Simulation summary

| crystal | space group | case | method | result | experiment |
|---|---|---|---|---|---|
| Mo0.233V0.767B | Cmcm | random mixed crystal | r2SCAN meta-GGA | formation energy -0.83 eV per atom | - |
| IrNiSi | P4/nmm | (100) surface, 12.2-Å-thick slab | DFT-LDA | workfunction 5.41 eV | - |
| ordered W0.5Mo0.5Te1.5Se0.5 | P-6m2 | at a temperature of 600 K | r2SCAN+rVV10 | phonon frequency at 50% of cumulative κ_lat (grain size 100 nm) 65 cm-1; phonon frequency at 90% of cumulative κ_lat (grain size 100 nm) 103 cm-1 | - |
| Sb2TeO6 | Ccce | - | DFT (PBEsol) | strong optical absorption onset E_onset at 10 μm⁻¹ 1.654 eV; R(589 nm) 22.43 %; index of refraction n for 589 nm light 2.673; extinction coefficient k at 589 nm 0.540; index of refraction n for 193 nm light 2.121; extinction coefficient k at 193 nm 1.550 | - |
| ZnP2 | Pna21 | (010) surface, 10.2-Å-thick slab | DFT (PBEsol) | surface energy per unit area 1.20 J m-2 | - |
| Sr2ZnSbN | P21/m | - | r2SCAN+rVV10 | frequency of the highest phonon mode 657 cm-1; highest zone-center longitudinal optical phonon frequency 657 cm-1; average phonon frequency 176 cm-1; Debye temp. (from avg. phonon frequency) 337 K; maximum phonon gap width Δω_max 258 cm-1; zero-point vibrational energy 32.7 meV/atom | - |
| L10 PtZn | - | (102) surface | r2SCAN meta-GGA | surface energy per unit area 1.68 J m-2 | - |
| ScSi2 | I4/mmm | - | r2SCAN-L | cell volume per atom 16.7 Å³/atom | ScSi2 (P6/mmm): volume = 14.97 Å³/atom (diffraction) |